Simulation summary

CaO₂ (Pa-3) by GW (G0W0@r2SCAN) -> calculated VBM–CBM gap 7.05 eV
Ac₅Pd₂O₁₂ (C2/m) by r2SCAN -> calculated VBM–CBM gap 0.00 eV
AlBN₂ (Cm), under 1.5 GPa pressure by HSE12 -> calculated VBM–CBM gap 4.60 eV
perovskite LaScO₃ by GW (G0W0@r2SCAN) -> calculated VBM–CBM gap 6.67 eV; vs experiment: band gap = 6.0 eV (onset of optical conductivity)
AlAsO₄ (Cmmm) by LDA -> calculated VBM–CBM gap 1.56 eV
Ag₂Br₃Cl (Pm) by r2SCAN+rVV10 -> calculated VBM–CBM gap 0.00 eV
CsKUF₆ (P312) by HSE06 -> calculated VBM–CBM gap 3.59 eV
ZnSnSb₀.₂₀₈As₁.₇₉₂ (I-42d), randomly mixed alloy by HSE06 -> calculated VBM–CBM gap 0.67 eV
Rh6PdCu (C2/m), C2/m order with 50% unlike pairs by HSE06 -> calculated VBM–CBM gap 0.00 eV
BiAuSe (P3m1) by HSE06 -> calculated VBM–CBM gap 0.00 eV
Sc2IrCoGa4 (Amm2), -1% biaxial strain in the (001) plane by PBEsol -> calculated VBM–CBM gap 0.00 eV
Ti₆O₁₁(OH)₂ (C2/m) by HSE06 -> calculated VBM–CBM gap 4.62 eV
Ni₉Pt₂Ge (P4/mmm) by HSE06 -> calculated VBM–CBM gap 0.00 eV
Pd₃MgCu₂ (P-3m1), in the Pd₃AgCu₂ lattice by r2SCAN -> calculated VBM–CBM gap 0.00 eV
NiWF₆ (R-3) by MGGAC -> calculated VBM–CBM gap 1.09 eV
WFe5Al4 (P4/mmm), (110) surface, 8.1 Å film by HSE06 -> calculated VBM–CBM gap 0.00 eV